{"compound": "rhombohedral MgScAlO4", "space_group": "R3m", "method": "DFT-r2SCAN", "remark": "without LO-TO splitting", "ω_max(Γ) [1/cm]": 735, "experiment": "MgScAlO4 (alloy, R-3m): highest zone-centre phonon 840 cm⁻¹ (polarised Raman scattering)"}
{"compound": "chalcopyrite CuInSe2", "space_group": "I-42d", "method": "DFT-r2SCAN", "remark": "without LO-TO splitting", "ω_max(Γ) [1/cm]": 211, "experiment": "highest zone-centre phonon 212 cm⁻¹ (unpolarised far-infrared reflectivity)"}
{"compound": "defect chalcopyrite CdIn2Te4", "space_group": "I-4", "method": "r2SCAN+rVV10", "remark": "without LO-TO splitting", "ω_max(Γ) [1/cm]": 177, "experiment": "CdIn2Te4 (I-42m): highest zone-centre phonon 169 cm⁻¹ (infrared reflectivity)"}
{"compound": "tetragonal CaNiSn3", "space_group": "I4mm", "method": "MACE-MPA-0 (machine-learned potential)", "remark": "without LO-TO splitting", "ω_max(Γ) [1/cm]": 224}
{"compound": "calcium ferrite-type MgAl2O4", "method": "r2SCAN0", "remark": "without LO-TO splitting", "ω_max(Γ) [1/cm]": 890, "experiment": "MgAl2O4 (cubic spinel, Fd-3m): highest zone-centre phonon 768 cm⁻¹ (single crystal, confocal Raman)"}
{"compound": "GeBi2Te4", "space_group": "I-4m2", "method": "MACE-MPA-0 (machine-learned potential)", "remark": "without LO-TO splitting", "ω_max(Γ) [1/cm]": 106, "experiment": "GeBi2Te4 (R-3m): highest zone-centre phonon 152 cm⁻¹ (single crystal, 300 K, Raman scattering)"}
{"compound": "Mg3HgS4", "space_group": "P-43m", "method": "DFT-PBEsol", "remark": "without LO-TO splitting", "ω_max(Γ) [1/cm]": 345}
{"compound": "orthorhombic CaBi2SnO8", "space_group": "Cmmm", "method": "DFT-r2SCAN", "remark": "without LO-TO splitting", "ω_max(Γ) [1/cm]": 691}
{"compound": "trigonal SrCaTa2Nb2O12", "space_group": "P-3", "method": "r2SCANh", "remark": "without LO-TO splitting", "ω_max(Γ) [1/cm]": 798}
{"compound": "CaPtGeSi2", "space_group": "I4mm", "system": "on the lattice of CaNiGeSi2", "method": "DFT-HSE06", "remark": "without LO-TO splitting", "ω_max(Γ) [1/cm]": 403}
{"compound": "hexagonal LaCuGe", "space_group": "P-6m2", "system": "+0.75% biaxial strain in the (0001) plane", "method": "WC", "remark": "without LO-TO splitting", "ω_max(Γ) [1/cm]": 212}
{"compound": "tetragonal Ta4RhCo", "space_group": "P4/mcc", "method": "DFT-PBEsol", "remark": "without LO-TO splitting", "ω_max(Γ) [1/cm]": 347}
{"compound": "rhombohedral Sn5O(PO4)6", "space_group": "R-3", "method": "DFT-r2SCAN", "remark": "without LO-TO splitting", "ω_max(Γ) [1/cm]": 1248}
{"compound": "monoclinic Tl4SiS4", "space_group": "Cc", "method": "r2SCAN+rVV10", "remark": "without LO-TO splitting", "ω_max(Γ) [1/cm]": 509}
{"compound": "cubic Ba2GaTaO6", "space_group": "Fm-3m", "method": "DFT-PBEsol", "remark": "without LO-TO splitting", "ω_max(Γ) [1/cm]": 789}
{"compound": "trigonal LiBiCl6", "space_group": "P312", "method": "DFT-PBEsol", "remark": "without LO-TO splitting", "ω_max(Γ) [1/cm]": 261}